According to r2SCAN + SOC, electrons in chalcopyrite CuGaTe2 in I-42d (remark: The undoped crystal's own electrons and holes change the coefficient by 10 μV/K or more up to 10¹⁸ per cm³ at 900 K, and the second set's often at heavier doping and lower temperature too. Those values hang on the gap, and on giving electrons and holes the same relaxation time. r2SCAN usually makes a gap too narrow. HSE06 gives these bands a gap of 1.18 eV) has a Seebeck coefficient at 300 K (doping 1e+18 per cm³) of -240 μV/K, a Seebeck coefficient at 300 K (doping 1e+19 per cm³) of -156 μV/K, a Seebeck coefficient at 300 K (doping 1e+20 per cm³) of -95 μV/K and a Seebeck coefficient at 300 K (doping 1e+21 per cm³) of -42 μV/K.

At the r2SCAN+rVV10 level, tetragonal InBa2Li4Sb3 in P-4m2 shows a sizes of spin moments (with spin-orbit coupling, In) of 0.15 μB and a net spin moment (with spin-orbit coupling) of 0.99 μB per formula unit.

At the r²SCAN level, HfTaO3N in P21 (at 300 K) shows a frequency below which heat is carried (50%) of 72 cm-1 and a frequency below which heat is carried (90%) of 199 cm-1.

At the r²SCAN level, monoclinic FeMn5 in C2/m shows a largest spin moment within a sphere of 3.69 μB.

At the r2SCAN+U level, cubic NpZnBa2O6 in Fm-3m shows an energy above hull of 0.0 meV/atom and a density of 7.65 g/cm³.

According to r²SCAN, monoclinic Au2Cu4Y3 in C2/m has a volume of 19.4 Å³/atom.

According to mTASK, orthorhombic AgNiC4N4 in Cmcm has a magnetic moment of 0.10 μB/atom.

At the r2SCAN + SOC level, holes in PtP2O6 in Pmna (remark: The holes are so heavy that they may hop rather than move in bands, which the calculation assumes) shows a Seebeck coefficient at 300 K (doping 1e+18 per cm³) of 763 μV/K, a Seebeck coefficient at 300 K (doping 1e+19 per cm³) of 564 μV/K, a Seebeck coefficient at 300 K (doping 1e+20 per cm³) of 366 μV/K and a Seebeck coefficient at 300 K (doping 1e+21 per cm³) of 169 μV/K.

According to r2SCAN+rVV10 shifted to the HSE06 gap, monoclinic ScTlP2Se7 in C2 has a calculated onset above band gap of 0.03 eV, an onset of direct absorption at 10 per μm of 2.72 eV, a direct absorption at 589 nm of 0.00 per μm and an efficiency of an ideal solar cell 0.5 μm thick by direct absorption of 15.6 %.

At the SevenNet-l3i5 (machine-learned potential) level, orthorhombic Pb3HgSe2Te2 in Cmmm (-2.4% biaxial strain parallel to (010)) shows an energy relative to the unstrained cell of 14.16 meV/atom and a mean in-plane stress, positive in tension of -3.221 GPa.

At the r²SCAN level, niobium dissolved at low concentration in cubic W7NbTa24 in Fm-3m (remark: with the Nb on Ta) shows a heat of solution of the dopant of -0.06 eV, a heat of solution of the dopant at saturation of -0.06 eV and a change of volume by one atom of the dopant of -0.1 Å³.

According to OFR2, Heusler MnCo2Si in Fm-3m has a volume of 10.7 Å³/atom. When it is measured, the volume is 11.09 Å³/atom (diffraction).

At the r2SCAN+rVV10 level, Fm-3m DyH2(111) on P63mc AlN(10-10) (remark: this method failed a lab check: work of separation) shows a work of separation of 1.67 J/m².

According to r²SCAN, Mg substituting for Fe in L12 Fe3Ga in Pm-3m (1 in 24) has a density of states within about 0.4 eV of the Fermi level of 0.493 states/eV per atom, a spin polarisation near the Fermi level of -40.16 %, a net spin moment of the cell of 56.55 μB and a largest spin moment on one atom of 2.657 μB.

According to r²SCAN, triclinic barium zinc diphosphate (BaZnP2O7) in P-1 has a quadrupole coupling size (Zn) of 16.4 MHz and a highest NQR line (Zn) of 4.42 MHz.

According to r2SCAN+rVV10, triclinic GdSb17As6TeS35 in P1 (remark: the magnetic order is undecided) has a largest atomic moment of 6.97 μB, a magnetisation of 0.06 T and a lead of parallel spins over the best other order of 0.0 meV per magnetic atom.

According to r²SCAN, tetragonal Al4Ru5Ge in P4/mmm has a permittivity at 633 nm (ε2) of 4.0.

At the r²SCAN level, orthorhombic PdLiNaSe2 in Cmc2_1 shows a field gradient Vzz (Na) of -0.095 ×10²¹ V/m², a field gradient's asymmetry (Na) of 0.04, a quadrupole coupling size (Na) of 0.238 MHz, a highest NQR line (Na) of 0.119 MHz, a field gradient Vzz (Li) of -0.086 ×10²¹ V/m² and a field gradient's asymmetry (Li) of 0.12.

According to r²SCAN, tetragonal Ga4IrRu2 in I4/mmm has a resistivity times mean free path along worst axis of 24.8 ×10⁻¹⁶ Ω m².

At the r2SCAN+U level, CaVF4 in I41md shows a magnetic moment of 0.50 μB/atom.

At the r2SCAN shifted to the HSE06 gap level, monoclinic ordered Rb0.5Na1.5CuP in Pm shows a calculated onset above band gap of 0.37 eV, an onset of direct absorption at 10 per μm of 1.94 eV and an efficiency of an ideal solar cell 0.5 μm thick by direct absorption of 21.7 %.

According to r2SCAN+rVV10, Mg (0001) deposited on AlInP2 (112) [zincblende (110)] has a shortest distance across of 2.57 Å and an interface dipole of -0.672 eV.

At the r²SCAN level, CaMgZn2Al in I-4m2 shows a wavelength (dip in reflectance) of 390 nm and a reflectance (dip in reflectance) of 53 %.

According to HSE, a v_{Cu} center in monoclinic CdCu2SiSe3S in Cm has a transition level above valence band (0/-1) of 0.08 eV and a transition level below conduction band (0/-1) of 1.60 eV.

At the r2SCAN+rVV10 level, YInTe2 in R3m shows a shear modulus of 18.5 GPa, a Young's modulus of 46.8 GPa, a Poisson ratio of 0.27, a density of 5.66 g/cm³, a hydrostatic bulk modulus of 33.1 GPa and a universal anisotropy index of 0.15.

According to r²SCAN, BaSr2CaTe4 in P2/m (+1% biaxial strain in the (100) plane) has a static dielectric constant of 12.2.

At the r2SCAN+rVV10 level, triclinic C16H12Ag2N8 in P-1 shows an energy above hull of 315 meV/atom, a cohesive energy of 5.01 eV/atom and a density of 2.09 g/cm³.

At the r²SCAN level, monoclinic AlScLa2O6 in P2_1/c shows a formation energy of -3.71 eV/atom.

At the r²SCAN level, tetragonal Ni4Y2GeSb3 in P-4m2 shows an electrons per atom (filled shells, Ge 4p) of 3.0, a band centre from the Fermi level (filled shells, Ge 4p) of -3.86 eV, an electrons per atom (filled shells, Sb 5s) of 1.5, a band centre from the Fermi level (filled shells, Sb 5s) of -10.49 eV, an electrons per atom (filled shells, Sb 5p) of 3.7 and a band centre from the Fermi level (filled shells, Sb 5p) of -4.15 eV.

According to r2SCAN+U+rVV10, Rb2LiCrCl6 in P-3m1 has a nearest neighbours (Cr–Cl) of 2.36 Å, a nearest neighbours (Li–Cl) of 2.49 Å and a nearest neighbours (Rb–Cl) of 3.45 Å.

At the r²SCAN level, monoclinic GaAu2La8 in C2/m shows a resistivity times mean free path along worst axis of 36.6 ×10⁻¹⁶ Ω m².

According to r2SCAN+rVV10, trigonal ZrGaRbBr6 in P-31c has a field gradient Vzz (Rb) of 0.30 ×10²¹ V/m², a field gradient's asymmetry (Rb) of 0.00, a quadrupole coupling size (Rb) of 0.957 MHz, a highest NQR line (Rb) of 0.478 MHz, a field gradient Vzz (Ga) of 0.70 ×10²¹ V/m² and a field gradient's asymmetry (Ga) of 0.00.